First-principles data

With DFT (r2SCAN), we obtain for CaCuO2 (space group P4/mmm) (+1% biaxial strain in the (100) plane) a volume of 11.8 Å³ per atom.
Calculations on C7H10O4S2 (space group Cc, #9) with r2SCAN+rVV10 yield a volume of 10.0 Å³ per atom. As measured, C7H10O4S2 (Cc) has a volume of 10.67 Å³/atom (298 K, diffraction).
With hybrid DFT (HSE06), we obtain for Ta2VC3 (space group P-3m1) a volume of 10.3 Å³ per atom.
Calculations on C4H9NO2Se (space group P-1, #2) with r2SCAN+D3(BJ) yield a volume of 8.8 Å³ per atom.
With DFT (PBEsol), we obtain for MoTaW3 (space group I4mm, #107) a volume of 16.0 Å³ per atom.
With optPBE-vdW, we obtain for Zr2NiAl8 (space group P4/mmm) a volume of 16.8 Å³ per atom.
With DFT (r2SCAN), we obtain for La2NaO6Pt (space group P2_1/c, #14) a volume of 13.4 Å³ per atom.
With r2SCAN+D4, we obtain for C8H7BrO2 (space group P-1, #2) (under an applied pressure of 6 GPa) a volume of 8.3 Å³ per atom. As measured, C8H7BrO2 (P-1) at ambient pressure has a volume of 10.70 Å³/atom (173 K, diffraction).
Calculations on orthorhombic perovskite CaO3V with DFT (r2SCAN) yield a volume of 10.7 Å³ per atom.
With DFT (LDA), we obtain for Hf2N3Na (space group P-3m1, #164) a volume of 12.2 Å³ per atom.
Calculations on Pd14TiZr (space group P4/mmm, #123) with DFT (r2SCAN) yield a volume of 15.2 Å³ per atom.
With HSE12s, we obtain for YAgCuIn (space group Imm2) a volume of 20.0 Å³ per atom.
Calculations on Ag3As2KRb2 (space group R-3m, #166) with r2SCAN+rVV10 yield a volume of 28.7 Å³ per atom.
With r2SCAN+rVV10, we obtain for TlGeBr2Cl (space group Cm) a volume of 32.3 Å³ per atom.
Calculations on Sr2CuZn (space group R3m) with DFT (PBEsol) yield a volume of 31.4 Å³ per atom.
Calculations on In4LaPd (space group Cmcm, #63) with PET-OMat-S (machine-learned potential) yield a volume of 24.7 Å³ per atom.
Calculations on Nb2Ni (space group I4/mcm, #140) (+2.4% equibiaxial strain in (100)) with DFT (PBEsol) yield a volume of 15.6 Å³ per atom.
With MS0, we obtain for MgO3Si (space group R32, #155) a volume of 8.7 Å³ per atom. In the lab, MgO3Si (Pbca) shows a volume of 10.41 Å³/atom (diffraction).
Calculations on Ge2Nb3Te5 (space group Pm-3m, #221) with DFT (r2SCAN) yield a volume of 23.0 Å³ per atom.
With DFT (r2SCAN), we obtain for CuGa3La (space group P4/nmm, #129) a volume of 19.3 Å³ per atom. In experiments on CuGa3La (I4mm), the volume is 19.17 Å³/atom (293 K, diffraction).
With DFT (r2SCAN), we obtain for BrC2LaO6 (space group C2/c, #15) a volume of 14.7 Å³ per atom.
Calculations on Sc3FeAl3Sn2 (space group P-62m) with DFT (r2SCAN) yield a volume of 19.2 Å³ per atom.
With DFT (r2SCAN), we obtain for CaO4Y2 (space group Pnma, #62) a volume of 13.8 Å³ per atom.
Calculations on Sr6CaBi2F10 (space group Cmmm) with DFT (r2SCAN) yield a volume of 19.7 Å³ per atom.